Formula	Space group	Case	Theory	Remark	Result	lab value
Cs2H6TeO6Cl2	P21/c	holes	r2SCAN + SOC	The holes are so heavy that they may hop rather than move in bands, which the calculation assumes	(S²σ/τ)_max at T = 300 K 4.0 ×10¹⁰ W/(m K² s); (S²σ/τ)_max at T = 600 K 3.5 ×10¹⁰ W/(m K² s); (S²σ/τ)_max at T = 900 K 3.0 ×10¹⁰ W/(m K² s)	-
SrAs	P-6m2	-	r2SCAN+rVV10	-	hull distance 31 meV/atom; crystal binding energy relative to isolated atoms 3.77 eV atom⁻¹; density ρ 4.40 g/cc	-
β-Ga2O3	-	Na interstitial defect, in the growth that favours it most	r2SCAN with HSE06 band edges	-	formation energy at the VBM for charge state +1 -0.52 eV; formation energy at the VBM for charge state 0 3.63 eV	-
Sr3MoO6	R-3	O vacancy	r2SCAN, against HSE06's band edges	-	distance of the deepest charge transition level from the closer band edge 1.44 eV	-
MgCd2Hg2S5	R3m	-	WC	-	theoretical energy gap 0.6 eV	-
SrCaSi	P4/nmm	-	DFT (r2SCAN)	-	atomic volume 34 Å^3/atom	SrCaSi (Pnma): volume = 30.63 Å³/atom (diffraction)
Rb7Au5O2	Immm	F dopant on an O site, 1 in 4	MS-PBEl	doubtful: it includes the strain energy of another functional's geometry	energy of substitution -0.8 eV	-
CsLiLa2Se4	Cmcm	-	r2SCAN+rVV10	-	hull distance 0.0 meV/atom; crystal binding energy relative to isolated atoms 4.77 eV atom⁻¹; density ρ 4.92 g/cc	-
Pnma Na2S5(011) on Pna21 ZnGeN2(010)	-	-	r2SCAN+rVV10	-	ideal work of separation (W_sep) 0.57 J m-2; d_min (film–substrate) 1.72 angstrom; interfacial dipole -1.15 eV	-
Sr3AsClBr2	P4/mmm	-	DFT (r2SCAN)	-	enthalpy of formation -2.2 eV atom⁻¹	-
CuZnGaSe3	Cm	-	r2SCAN + SOC	-	energy separation of the spin-split valence bands 1 meV; linear spin-splitting coefficient for holes 0.09 eV Å; SOC-induced conduction-band spin splitting 0.00 meV; spin-splitting strength α in the conduction band 0.16 eV Å	-
Rh2Al2Bi	I4/mmm	-	r2SCAN+rVV10	-	atomic volume 17 Å^3/atom	-
LaNbO4(110) with a trigonal Pr2O3(0001) overlayer, coincidence cell 2	-	-	r2SCAN+rVV10	-	ideal work of separation (W_sep) 1.09 J m-2; d_min (film–substrate) 2.37 angstrom; interfacial dipole 0.811 eV	-
Hf4GaGeB2	P-6m2	on the lattice of Hf4GaGeC2	DFT (r2SCAN)	-	elastic stiffness coefficient c33 264.8 GPa; elastic stiffness coefficient c44 111.0 GPa; Poisson's ratio (Voigt–Reuss–Hill average) 0.265; longitudinal sound velocity vl (polycrystalline) 5.057 km/s; vt (polycrystal) 2.861 km/s; elastic Debye temperature θD 375.8 K	-
Pt2Cu5Ni	I4/mmm	-1% biaxial strain in the (100) plane	BEEF-vdW	-	atomic volume 13 Å^3/atom	-
Hf5Ti	Imm2	-	DFT (r2SCAN)	-	worst-axis ρ0λ 20.3 ×10⁻¹⁶ Ω m²; current spin polarisation P -4 %	-